DFT results

Neutral H at an interstitial site in RuCoCu2Al6 (P3m1, #156) (supercell size: 30 atoms) was studied in OFR2, where its average DOS within approximately ±0.4 eV of the Fermi level equals 0.333 states/eV per atom. Ba6PtAg (Amm2, #38) was studied in DFT-PBEsol, where its theoretical bandgap energy equals 0.00 eV. As measured, CeAs (Fm-3m) has a volume of 27.82 Å³/atom (diffraction). Within r²SCAN+rVV10, CeAs (Fm-3m, #225) is found to have an atomic volume of 27.7 A^3/atom. Ba3Rh4Zn2 (C2/m, #12) was studied in DFT (r2SCAN), where its EFG Vzz (Zn) equals 8.78 ×10²¹ V/m², its η of the EFG at Zn equals 0.45, its magnitude of the Zn quadrupole coupling constant equals 25.9 MHz and its highest nuclear quadrupole resonance frequency of zinc equals 7.49 MHz. AgCuHgGeSe4 (I-4, #82) was studied in hybrid DFT (HSE06), where its electron band mass equals 0.05 m_e. Within r²SCAN+U, Ba2CrO4 (P21/m, #11) is found to have a ΔEf of -2.70 eV/atom. SrRhAlSi2 (I-4m2) was studied in DFT (r2SCAN), where its product of resistivity and electron mean free path along the least favourable axis equals 37.9 ×10⁻¹⁶ Ω m². Within DFT (r2SCAN), CaSnO3 (R-3) (at 600 K) is found to have a third-order anharmonic force in classically sampled thermal configurations as a percent of the harmonic force of 21, a percentage of the inverse lifetime of heat-carrying phonons due to four-phonon collisions of 6 and a percentage of lattice thermal conductivity from wave-like tunnelling of 8.